Values from experiment

In the laboratory, Cs2PbO3 (Cmc21, 24 atoms per cell) shows a unit cell volume of 536.9 Å³.

In the laboratory, BaNdFe2O5 (P4/mmm, Z = 1, diffraction) shows a unit cell volume of 120.6 Å³.

According to lab measurements, CePd3S4 (NaPt3O4 type, Pm-3n, 16 atoms per cell, powder diffraction) has a unit cell volume of 302.5 Å³.

In the laboratory, V2O3 (cubic bixbyite, Ia-3, 80 atoms per cell, 298 K, X-ray powder diffraction) shows a unit cell volume of 828.9 Å³.

In the laboratory, ZnCu2GeS4 (Pmn21, 16 atoms per cell, powder) shows a unit cell volume of 301.2 Å³.

According to lab measurements, Mg2SiO4 (Imma, Z = 8, diffraction) has a unit cell volume of 538.3 Å³.

According to lab measurements, K3Na8MgS6N2O36 (R-3, hexagonal axes, 168 atoms per cell, diffraction) has a unit cell volume of 2513 Å³.

According to lab measurements, NaIO4 (I41/a, 24 atoms per cell, diffraction) has a unit cell volume of 337.9 Å³.